First-principles data

Crystal	Symmetry	Case	Method	Remark	Result	expt.
HfN$_2$Sn$_3$Zr$_4$	Fmmm, No. 69	on the lattice of HfTi3Zr4N2	PBEsol	-	lowest optical phonon at the zone centre (negative if imaginary) -49.60 cm⁻¹	-
Ba$_4$I$_2$PdSe	P2/m, No. 10	neutral interstitial Pd (Pd$_{\mathrm{i}}$), 32-atom cell	HSE06	-	density of states within about 0.4 eV of the Fermi level 0.513 states/eV per atom	-
cubic gallium antimonide	-	Be-vacancy pair (Be$_{\mathrm{Ga}}$–Va$_{\mathrm{Sb}}$)	r2SCAN	the host may rearrange around Be_Ga–v_Sb(-2)	metastable transition level above valence band (-1/-2) 0.27 eV	-
Mg2VN3	Cmc21	interstitial H, in the growth that favours it most	r2SCAN with HSE06 band edges	-	formation energy with Fermi level in mid gap 0.82 eV	-
CsCoCl3	P63/mmc	+2.25% biaxial strain in the (0001) plane	HSE03	-	largest spin moment on one atom 2.664 μB	unstrained CsCoCl3 (P63/mmc): ordered moment = 3.11 μB (single crystal, for Co, neutron diffraction)
Fe$_7$Ni	Im$\bar{3}$m, No. 229	-	r2SCAN	-	net magnetic moment 2.45 μB per atom	-
CHf$_3$S$_3$	P2$_1$/m, No. 11	-	r2SCAN, with independent particles	-	film's extinction coefficient k at 365 nm 1.52; film's refractive index n at 365 nm 2.46	-
Cu$_8$GaZn$_2$	C2/m, No. 12	-	r2SCAN	-	electrons per atom (filled shells, Cu 3d) 9.8; band centre from the Fermi level (filled shells, Cu 3d) -3.27 eV; electrons per atom (filled shells, Zn 3d) 10; band centre from the Fermi level (filled shells, Zn 3d) -7.76 eV; electrons per atom (filled shells, Ga 4s) 1.4; band centre from the Fermi level (filled shells, Ga 4s) -7.12 eV	-